Computed values

DFT-r2SCAN predicts that V2FeGa in F-43m has a computed band gap of 0.00 eV.
r2SCAN with HSE06 band edges predicts that the F_O defect in tetragonal terbium phosphate (in the growth that favours it most) has a formation energy with Fermi level in mid gap of 1.50 eV.
r2SCAN+U gives TiNbO4 in Cmmm a volume of 11.3 Å³/atom.
r2SCAN+rVV10 with HSE06 band edges gives Te on Al's site in CuAlTe2 in I-42d a unpaired electrons (charge +1) of 0.00, a unpaired electrons (charge 0) of 1, a unpaired electrons (charge -1) of 0.00, a unpaired electrons (charge -2) of 1 and a unpaired electrons (charge -3) of 0.00.
DFT-r2SCAN gives ordered ZnSn0.75Ge0.25N2 in P1 (at 15 GPa) a lowest optical phonon at the zone centre (negative if imaginary) of 97.79 cm⁻¹.
DFT-HSE06 predicts that the Se_i defect in ordered Hg0.5Zn0.5Se in Pna21 has a transition level above valence band (+2/+1) of 0.31 eV, a transition level below conduction band (+2/+1) of 0.76 eV, a transition level above valence band (+1/0) of 0.39 eV and a transition level below conduction band (+1/0) of 0.68 eV.
DFT-r2SCAN gives NiGaAlO4 in Imma a density of 5.40 g/cm³, an energy above competing phases of -11 meV/atom and a cohesive energy of 5.49 eV/atom.
DFT-r2SCAN predicts that MoPt2Si3 on InGaAs2(001) has an interface energy of 0.76 J/m².
HSE06 with spin-orbit coupling gives AgCu3In4Te8 in P1 a computed band gap of 0.75 eV.
DFT-HSE06 predicts that C14H17FO4 in P-1 has a computed band gap of 4.68 eV.
r2SCAN+rVV10 predicts that Y3Ge4(001) [Cmcm] on top of C(0001) [P63/mmc] has a work of separation of 0.589 J/m², a shortest distance across of 2.83 Å and a contact potential of -1.14 eV.
DFT-PBEsol gives germanium disulfide (GeS2) in I-42d (+1.5% uniaxial strain along [001]) an energy relative to the unstrained cell of 0.244 meV/atom and a uniaxial stress, positive in tension of 0.221 GPa.
DFT-HSE06 predicts that Fe2SnCl6 in C2/m has a computed band gap of 3.27 eV.
DFT-r2SCAN predicts that Ba2PdSn6 in P-3m1 has an interband ε2 (3 eV) of 14 and an interband ε2 (5 eV) of 6.2.
DFT-r2SCAN predicts that Ni8RhPt2 in C2/m has a states at Fermi level with spin-orbit coupling of 1.11 per eV per atom and a cohesive energy with spin-orbit coupling of 4.78 eV/atom.
r2SCAN+rVV10 shifted to the HSE06 gap predicts that Rb3Sc3US8 in R-3m has a refractive index at 589 nm (across c) of 2.39 and a refractive index at 589 nm (along c) of 2.13.
r2SCAN+rVV10 gives Li2SeBr6 in P-31m an electrons per atom (filled shells, Se 4p) of 3.2, an electrons per atom (filled shells, Br 4p) of 5.4 and a band centre from the valence band top (filled shells, Br 4p) of -1.24 eV.
r2SCAN+D3(BJ)-ATM gives the O_i^× defect in Cs2GeP2 in Ibam (30-atom cell) a computed widest gap near the Fermi level of 1.518 eV and a computed gap between filled and empty levels of 1.518 eV.
r2SCAN+U gives Cu3B7O13Br in F-43c a volume of 8.9 Å³/atom. Experiment gives Cu3B7O13Br (F-43c) a volume of 8.90 Å³/atom (diffraction).
DFT-r2SCAN gives Hf6CrMn3Ga2N2 in Imma (remark: the magnetic order is undecided) a largest atomic moment of 3.23 μB, a magnetisation of 0.00 T and a size of the spin polarisation at Fermi level of 0.00 %.
r2SCAN+rVV10 with HSE06 band edges predicts that Si3Ge(112) [P-4m2] [diamond structure (110)] on Cu2S(100) [P43212] has a valence offset (film less substrate) of 0.37 eV and a conduction offset (film less substrate) of -0.12 eV.
DFT-HSE06 predicts that LaPtCrO6 in P-31c has an electronic permittivity of 8.87, a refractive index of 2.98, a birefringence of 1.099, a reflectance below the gap of 0.247 and an electronic polarisability of 20.2 Å³ per formula unit.
r2SCAN+rVV10 gives a (1 0 1)-oriented surface of La3RuN4F in I4/mcm a surface energy of 1.11 J/m2.
DFT-r2SCAN predicts that a (2 1 0)-oriented surface of FeCoB2 in P21/m has a surface energy of 2.13 J/m2.